When Fe3Y (R-3m, #166) is calculated with rev-vdW-DF2, the net magnetic moment is 1.28 μB per atom. Measurements on it find a saturation moment per atom of 1.33 μB (2 K, SQUID magnetometry).
We ran DFT (r2SCAN) on AuRhS2 (R-3m) and found that its net magnetic moment is 0.00 μB per atom.
When CuGeAsTe (R3m, #160) is calculated with hybrid DFT (HSE06), the net magnetic moment is 0.00 μB per atom.
When Al4Au4Co (Cmmm, #65) is calculated with DFT (r2SCAN), the net magnetic moment is 0.00 μB per atom.
When ZrEuP2 (R-3m, #166) is calculated with DFT (r2SCAN), the net magnetic moment is 0.00 μB per atom.
When PdNiCl6 (P-31c, #163) is calculated with r²SCAN+U+rVV10, the net magnetic moment is 0.00 μB per atom.
When La4Au (I4/mmm) is calculated with DFT (r2SCAN), the net magnetic moment is 0.19 μB per atom.
When CoMnSi4 (P4/mmm, #123) is calculated with rSCAN, the net magnetic moment is 0.12 μB per atom.
When In3CuCo4 (P4/mmm, #123) is calculated with DFT (LDA), the net magnetic moment is 0.17 μB per atom.
We ran DFT (r2SCAN) on CrGaMnCoN4 (P3m1, #156) (remark: the magnetic order is undecided) and found that its net magnetic moment is 0.48 μB per atom.
We ran r²SCAN+rVV10 on ZnN2O2F4 (Pmmn) and found that its net magnetic moment is 0.00 μB per atom.
When HfFe4Al8 (I4/mmm) is calculated with DFT (r2SCAN), the net magnetic moment is 0.48 μB per atom.
We ran MS0 on Ni2PtCo3Fe2 (Cmmm, #65) and found that its net magnetic moment is 1.64 μB per atom.
When MoRb2OCl5 (I4mm, #107) ((110) plane strained biaxially by +2%) is calculated with DFT (r2SCAN), the net magnetic moment is 0.11 μB per atom.
We ran r²SCAN+rVV10 on CrTiHf2N4 (I-4m2, #119) and found that its net magnetic moment is 0.36 μB per atom.
When a free-standing 2D crystal of FeCl2 (180°-twisted bilayer, Cl-on-Cl stacking) is calculated with HSEsol, the net magnetic moment is 1.33 μB per atom.
We ran r²SCAN+rVV10 on Ag2Sr2SeSF2 (Pmma, #51) and found that its net magnetic moment is 0.00 μB per atom.
When SmCsSe2 (R-3m) is calculated with DFT-PBEsol, the net magnetic moment is 1.25 μB per atom.
When FeO (C2/m, #12) is calculated with r²SCAN+U, the net magnetic moment is 0.00 μB per atom.
We ran r²SCAN+U on SrCa2VF8 (P2/m) and found that its net magnetic moment is 0.25 μB per atom.
We ran optB88-vdW on Rh3Ca2 (Immm, #71) and found that its net magnetic moment is 0.21 μB per atom.
When YLi4Ge2 (P4_2/mnm, #136) is calculated with DFT (r2SCAN), the net magnetic moment is 0.00 μB per atom.
We ran r²SCAN+D3 on RbFeMo2O8 (P-3m1) (remark: D3 may have made this false; in its own antiferromagnetic order) and found that its net magnetic moment is 0.00 μB per atom.
When As2Te3 (Pnma) is calculated with HSE06+D3, the net magnetic moment is 0.00 μB per atom.